First-principles data

With HSE, we obtain for BaPbSe2 (space group Pmm2) a calculated band gap E$_{g}$ of 1.6 eV. With r2SCAN+rVV10, we obtain for La$_{3}$AsTe$_{2}$ (space group C2/m) a calculated band gap E$_{g}$ of 0.0 eV. Calculations on Ti$_{6}$O (space group P-31c) with r²SCAN yield a calculated band gap E$_{g}$ of 0.0 eV. With r2SCAN+rVV10, we obtain for BiTa2S7 (space group C2/m) a calculated band gap E$_{g}$ of 0.0 eV. Calculations on B2 CoGa (space group Pm-3m) (+2.25% shear strain between [001] and [110]) with HSE yield a calculated band gap E$_{g}$ of 0.0 eV. With HSE, we obtain for Ag3Se2 (space group Fdd2) a calculated band gap E$_{g}$ of 0.0 eV. With HSE, we obtain for BiSO$_{3}$F (space group P2$_{1}$/m) a calculated band gap E$_{g}$ of 4.6 eV. Calculations on MoV$_{2}$Te$_{6}$ (space group C2/m) (-0.75% uniaxial strain along [100]) with r²SCAN yield a calculated band gap E$_{g}$ of 0.0 eV. Calculations on Al$_{4}$N$_{3}$Sb (space group P3m1) (at 3 GPa) with DFT-LDA yield a calculated band gap E$_{g}$ of 0.0 eV. Calculations on LaK$_{3}$F$_{7}$ (space group Cm) with HSE yield a calculated band gap E$_{g}$ of 0.0 eV. With HSE, we obtain for cubic spinel Zn2GeO4 (space group Fd-3m) a calculated band gap E$_{g}$ of 3.5 eV. In experiments on Zn2GeO4 (R-3), the band gap is 4.68 eV. With HSE, we obtain for MgMn3(P2O7)2 (space group P21/c) a calculated band gap E$_{g}$ of 5.0 eV. With HSE, we obtain for chalcopyrite InLiSe$_{2}$ a calculated band gap E$_{g}$ of 2.6 eV. Experiment gives InLiSe2 (orthorhombic, Pna21) a band gap of 2.86 eV (direct). Calculations on HgCa$_{2}$Tl$_{3}$F$_{9}$ (space group P-3m1) with HSE yield a calculated band gap E$_{g}$ of 5.2 eV. With HSE, we obtain for CsGeSe$_{3}$ (space group P-1) a calculated band gap E$_{g}$ of 2.3 eV. With DD-r2SCANH with spin-orbit coupling, we obtain for SrTa2O6 (space group Pnma) a calculated band gap E$_{g}$ of 5.7 eV. Experimentally, SrTa2O6 (Pnma) has a band gap of 4.4 eV (powder, diffuse-reflection absorption spectroscopy). Calculations on AlAuTa (space group P4/nmm) with sX-LDA yield a calculated band gap E$_{g}$ of 0.0 eV. With r²SCAN, we obtain for BaMg2RhGa (space group P4/mmm) a calculated band gap E$_{g}$ of 0.0 eV. With HSE, we obtain for triclinic W$_{2}$La$_{2}$O$_{9}$ a calculated band gap E$_{g}$ of 4.5 eV. With GGA-PBEsol, we obtain for NiInSn (space group Ima2) (on the lattice of AgInSn) a calculated band gap E$_{g}$ of 0.0 eV. Calculations on SnHfEuRaO$_{6}$ (space group F-43m) with HSE yield a calculated band gap E$_{g}$ of 3.1 eV. Calculations on Cs$_{2}$S$_{3}$ (space group Cmc2$_{1}$) with HSE yield a calculated band gap E$_{g}$ of 2.4 eV. Calculations on La2SnBr2 (space group R-3m) (-1% biaxial strain in the (0001) plane) with r2SCAN+D3(BJ) yield a calculated band gap E$_{g}$ of 0.3 eV. With HSE, we obtain for the (10-10) surface of Co$_{3}$Mn$_{2}$Ge (space group P-3m1) (3.5 Å film) a calculated band gap E$_{g}$ of 0.0 eV. With HSE, we obtain for RhPb$_{2}$F$_{7}$ (space group P2$_{1}$/c) a calculated band gap E$_{g}$ of 3.9 eV. With HSE, we obtain for Zn$_{2}$NaCs$_{3}$H$_{8}$ (space group P-3m1) a calculated band gap E$_{g}$ of 4.8 eV. With r²SCAN, we obtain for perovskite HfCdO$_{3}$ a calculated band gap E$_{g}$ of 3.1 eV. Calculations on Cd$_{4}$BeS$_{5}$ (space group I-4) (+0.75% biaxial strain in the (001) plane) with vdW-DF3-opt1 yield a calculated band gap E$_{g}$ of 1.4 eV. With HSE, we obtain for the random-alloy phase of CuGa$_{0.625}$Al$_{0.375}$Te$_{2}$ (space group I-42d) a calculated band gap E$_{g}$ of 1.6 eV. With r2SCAN+rVV10, we obtain for the (110) surface of CoPt2Ge4 (space group C2/m) (9.5 Å film) a calculated band gap E$_{g}$ of 0.0 eV. Calculations on Rb2SiAsP (space group Ima2) with PBEsol+D3 yield a calculated band gap E$_{g}$ of 1.0 eV. With GGA-PBEsol, we obtain for Mn$_{3}$BeTe$_{4}$ (space group P-4m2) (on the lattice of BeZn3Te4) a calculated band gap E$_{g}$ of 0.0 eV.